Simulation summary

| compound | space group | functional | E_f [eV per atom] | experiment |
|---|---|---|---|---|
| MgRh2B2 | Fddd | r²SCAN | -0.43 | - |
| C15 Rh2Sr | - | PET-OMat-S (machine-learned potential) | -0.23 | - |
| calcium perrhenate | P-3m1 | r²SCAN | -2.16 | - |
| gallium(II) sulfide | R-3m | HSE06+D3 | -0.76 | GaS (P63/mmc): formation enthalpy -210 kJ/mol (298 K) |
| AuPdZr | P4/mmm | r2SCAN+rVV10 | -0.77 | - |
| Li3Y2As2P | R3m | r2SCAN+rVV10 | -1.33 | - |
| chromium oxyhydroxide | P213 | r2SCAN+rVV10 | -1.89 | Cr2O3(H2O) (phase not stated): formation enthalpy -360 kcal/mol (298 K) |
| berlinite aluminium phosphate | P3121 | GGA-PBE | -2.62 | formation enthalpy -1733.4 kJ/mol (berlinite, 298.15 K) |
| Ni2Pd4Si3 | Amm2 | GGA-PBEsol | -0.71 | - |
| NaBiS2 | C2/c | r²SCAN | -0.86 | - |
| Ta3HfC4 | I4/mmm | GGA-PBEsol | -0.78 | - |
| Nb2TiMgN4 | Pnnm | r²SCAN | -1.55 | - |
| Ti3O | R-3c | r²SCAN | -1.51 | - |
| Fe2La2Si2C | C2/m | r²SCAN | -0.51 | - |
| HgCuBiS3 | Pc | r2SCAN+rVV10 | -0.29 | - |
| MnCsTe2 | C2/c | GGA-PBE | -0.56 | - |
| RbNbO3 | R3m | r2SCANh | -2.70 | - |
| lithium tungstate | Fmm2 | HSE | -2.22 | Li2WO4 (R-3): formation enthalpy -1603 kJ/mol |
| LaPd2B2C | I4/mmm | r²SCAN | -0.58 | - |
| Pt2RaP | P4/nmm | r2SCAN+rVV10 | -0.89 | - |
| AgLa3GeSe7 | P63 | r²SCAN | -1.62 | - |
| silver bismuth telluride | R-3m | PET-OMat-S (machine-learned potential) | -0.14 | - |
| CsZnInF6 | Imma | r²SCAN | -2.84 | - |
| MnSO4·H2O | C2 | r2SCAN+U | -1.57 | MnSO4(H2O) (amorphous): formation enthalpy -322.4 kcal/mol (298 K, prepared by vacuum dehydration at room temperature, solution calorimetry) |
| MnTh | Pm-3m | r²SCAN | 0.13 | - |
| NbPdCu4 | F-43m | GGA-PBE | -0.09 | - |
| In2PN | R3m | PET-OMAD-S (machine-learned potential) | 0.06 | - |
| Ta3Zr7N5 | Amm2 | r²SCAN | -1.24 | - |
| CoCsF4 | Cmcm | r2SCAN+U | -2.48 | - |
| FeBe2Si2 | C2/m | r²SCAN | 0.19 | - |
| Dy2SeS2 | P-3m1 | r²SCAN | -2.27 | - |
| Mg3Fe9Cr4O24 | P1 | r²SCAN | -1.99 | - |